Simulation summary

Sr2Al2GeO7 [P21] / r2SCAN / refractive indices for light polarised (at θ = 1° from z and φ = 0° from x) 1.699 / refractive indices for light polarised (along b) 1.700 / refractive indices for light polarised (at θ = 89° from z and φ = 180° from x) 1.702
ordered ZnTe0.5Se0.5 [R3m] / r2SCAN / refractive indices for light polarised (across c) 2.686 / refractive indices for light polarised (along c) 2.689
AlAsS4 [I222] / r2SCAN / refractive indices for light polarised (along a) 2.272 / refractive indices for light polarised (along b) 1.915 / refractive indices for light polarised (along c) 2.005
C8H4O4Sn [C2] / r2SCAN and r2SCAN+rVV10 / refractive indices for light polarised (along b) 1.744 / refractive indices for light polarised (at θ = 17° from z and φ = 180° from x) 1.763 / refractive indices for light polarised (at θ = 73° from z and φ = 0° from x) 1.980
Cs3VO(CO3)(O2)2 [Cm] / r2SCAN / refractive indices for light polarised (at θ = 53° from z and φ = 180° from x) 1.625 / refractive indices for light polarised (along b) 1.630 / refractive indices for light polarised (at θ = 37° from z and φ = 0° from x) 1.636
SnTaV3O12 [R3c] / r2SCAN / refractive indices for light polarised (across c) 1.952 / refractive indices for light polarised (along c) 1.896
delta-gallium selenide [P63mc] / r2SCAN and r2SCAN+rVV10 / refractive indices for light polarised (across c) 2.719 / refractive indices for light polarised (along c) 2.384 [observed: GaSe (P-6m2): refractive index = 2.993 (at 630 nm, in the basal plane, quoted from Abdullaev 1975); GaSe (phase not stated): refractive index = 2.462 (at 3390 nm, along c)]
InAlTe3 [Cc] / r2SCAN and r2SCAN+rVV10 / refractive indices for light polarised (at θ = 71° from z and φ = 0° from x) 2.807 / refractive indices for light polarised (along b) 2.850 / refractive indices for light polarised (at θ = 19° from z and φ = 180° from x) 2.951
Ba3Sc2TeO9 [P63mc] / r2SCAN / refractive indices for light polarised (across c) 1.996 / refractive indices for light polarised (along c) 1.984
BaAu2SiSeS3 [P1] / r2SCAN / refractive indices for light polarised (at θ = 67° from z and φ = −91° from x) 2.380 / refractive indices for light polarised (at θ = 24° from z and φ = 103° from x) 2.446 / refractive indices for light polarised (at θ = 85° from z and φ = 1° from x) 2.612